DFT results

r²SCAN gives NdAuPb (P63/mmc) a ΔHf of -0.7 eV/atom. HSE gives Ni3TeO6 (R3) a ΔHf of -1.3 eV/atom. Experiment gives Ni3TeO6 (R3) a formation enthalpy of -1265 kJ/mol (powder, 298 K, transpiration vapour pressure). r2SCAN+rVV10 predicts that FrSn5Cl11 (C2/m) has a mean atomic volume of 30 Å³ per atom. GFN1-xTB (tight binding) gives Bi3AlSe6 (R3m) a bulk modulus B of 43 GPa. r²SCAN gives Nb3Ni3C (Fd-3m) a mean atomic volume of 13 Å³ per atom. r²SCAN gives TiPdSi (Pnma) a mean atomic volume of 15 Å³ per atom. GGA-PBEsol gives Al4PSb3 (P-4m2) (remark: without LO-TO splitting) a highest phonon wavenumber at q = 0 (without LO–TO splitting) of 376 cm⁻¹. r²SCAN predicts that LaPdTl (P-62m) has a volumetric mass density of 10.11 g cm⁻³, a decomposition energy (negative if stable) of -33 meV per atom, a cohesion energy of 4.12 eV/atom and a DOS(EF) of 0.71 per eV per atom. r²SCAN predicts that Y4CoCu3 (Pmm2) has a principal component of the electric field gradient at the cobalt site of 3.95 ×10²¹ V/m², a Co-site field-gradient asymmetry parameter of 0.94, an unsigned quadrupole coupling constant (QCC) of Co of 40.1 MHz and a frequency of the uppermost Co NQR line of 7.77 MHz. GAM gives Nb4W (I4/m) a density of states within about 0.2 eV of the Fermi energy of 1.216 states/eV per atom. LAK gives K3NaAg2SbBi (Imm2) (remark: doubtful: it includes the strain energy of another functional's geometry) an energy relative to the Pm ordering with 48% unlike pairs of 0.325 meV per atom. r²SCAN predicts that a (001)-oriented surface of SrSi(AsO4)2 (C2/m) (top layer half a plane of Sr, then O, from the bulk band edges) has an E_vac − E_CBM of 0.5 eV.